## Na2CeNpN4 (space group P2/m)
r²SCAN results
computed direct gap E_g^dir: 1.13 eV
computed band gap including spin-orbit coupling: 0.83 eV

## Sr2Ti3O8 (space group Cmm2, orthorhombic)
HSE results
computed direct gap E_g^dir: 3.57 eV
computed band gap including spin-orbit coupling: 3.17 eV

## ZnAl2Se4 (space group I-4)
HSE results
computed direct gap E_g^dir: 3.31 eV
computed band gap including spin-orbit coupling: 3.17 eV
measured: band gap 3.52 eV (at 13 K, by optical spectroscopy, on a single crystal), band gap 3.52 eV (13 K, optical energy gap)

## Ge3AsTe3 (space group R3m, rhombohedral)
HSE results
computed direct gap E_g^dir: 0.50 eV

## La3MnAlSe7 (space group P6_3, hexagonal)
HSE results
computed direct gap E_g^dir: 2.92 eV

## Ba7Hf(BO3)6 (space group R-3, rhombohedral)
r²SCAN results
computed direct gap E_g^dir: 4.96 eV
computed band gap including spin-orbit coupling: 4.89 eV

## CuPuBr5 (space group C2/c, monoclinic)
HSE results
computed direct gap E_g^dir: 0.70 eV

## BaAt2·2H2O (space group C2/c, monoclinic)
HSE results
computed direct gap E_g^dir: 3.58 eV
computed band gap including spin-orbit coupling: 2.74 eV
computed smallest direct gap including spin–orbit coupling (SOC): 2.77 eV

## BaLaAuSe3 (space group P21/m)
HSE results
computed direct gap E_g^dir: 1.44 eV
computed band gap including spin-orbit coupling: 1.37 eV
computed smallest direct gap including spin–orbit coupling (SOC): 1.41 eV

## K2CN2 (space group C2/m)
HSE results
computed direct gap E_g^dir: 4.61 eV
computed band gap including spin-orbit coupling: 4.61 eV

## Gd2AgO4 (space group Cmce, orthorhombic)
r²SCAN results
computed direct gap E_g^dir: 0.34 eV

## Y3GaS6 (space group Cmc2_1, orthorhombic)
HSE results
computed direct gap E_g^dir: 3.11 eV
computed band gap including spin-orbit coupling: 3.09 eV
measured: band gap 2.88 eV (powder, optical absorption edge)

## Li6ReO6 (space group P-1, triclinic)
HSE results
computed direct gap E_g^dir: 1.65 eV

## Th4CmO10 (space group I4/mmm, tetragonal)
r²SCAN results
computed direct gap E_g^dir: 0.39 eV

## FeGa2Cl6 (space group C2/c, monoclinic)
r2SCAN+U+rVV10 results
computed direct gap E_g^dir: 2.74 eV

## Li3Rh2NpSe6 (space group C2/m, monoclinic)
r²SCAN results
computed direct gap E_g^dir: 0.55 eV
computed band gap including spin-orbit coupling: 0.34 eV

## NaAgSn2Br6 (space group R3, rhombohedral)
HSE results
computed direct gap E_g^dir: 3.16 eV
computed band gap including spin-orbit coupling: 2.87 eV
computed smallest direct gap including spin–orbit coupling (SOC): 2.89 eV

## LiCuAl2O4 (space group I-4, tetragonal)
HSE results
computed direct gap E_g^dir: 3.13 eV

## C7H7IN2O3 (space group P-1, triclinic)
HSE results
computed direct gap E_g^dir: 2.38 eV
computed band gap including spin-orbit coupling: 2.35 eV
computed smallest direct gap including spin–orbit coupling (SOC): 2.37 eV

## Cu3CoO6 (space group Cmmm)
HSE results
computed direct gap E_g^dir: 0.83 eV

## K3LuF6 (space group Ia-3)
HSE results
computed direct gap E_g^dir: 7.96 eV

## K2BeH4 (space group Pnma)
HSE results
computed direct gap E_g^dir: 5.97 eV
computed band gap including spin-orbit coupling: 5.93 eV

## KErW2O8 (space group C2/c)
HSE results
remark: 4f levels left out
computed direct gap E_g^dir: 5.08 eV
computed band gap including spin-orbit coupling: 5.02 eV

## Ba2PmSbO6 (space group Fm-3m, cubic)
HSE results
remark: 4f levels left out
computed direct gap E_g^dir: 5.72 eV
computed band gap including spin-orbit coupling: 5.72 eV
computed smallest direct gap including spin–orbit coupling (SOC): 5.72 eV

## Ba5PbBi6O17F (space group P1, triclinic)
HSE results
computed direct gap E_g^dir: 1.50 eV

## Pb2RuF8 (space group C2/m, monoclinic)
HSE results
computed direct gap E_g^dir: 2.56 eV

## RbK2CeI6 (space group R3, rhombohedral)
HSE results
computed direct gap E_g^dir: 4.45 eV

## LiNbO3-type FeScO3 (space group R3c)
GW (G0W0 from r2SCAN) results
computed direct gap E_g^dir: 3.28 eV
computed band gap including spin-orbit coupling: 3.22 eV
quasiparticle renormalization factor Z at the VBM: 0.72
Z(CBM): 0.63

## ZnAlAsS (space group R3m)
HSE06+D3 results
computed direct gap E_g^dir: 2.34 eV
computed band gap including spin-orbit coupling: 2.24 eV
ρ: 4.00 g/cm^3
formation energy with respect to competing phases: 3 meV atom⁻¹

## Na5NbO5 (space group C2/c, monoclinic)
r²SCAN results
computed direct gap E_g^dir: 3.14 eV

## Rb4K2In2O5 (space group C2/m, monoclinic)
HSE results
computed direct gap E_g^dir: 2.60 eV
computed band gap including spin-orbit coupling: 2.56 eV

## Cs2Sr3I8 (space group C2/m)
HSE results
computed direct gap E_g^dir: 5.08 eV
computed band gap including spin-orbit coupling: 4.77 eV
computed smallest direct gap including spin–orbit coupling (SOC): 4.77 eV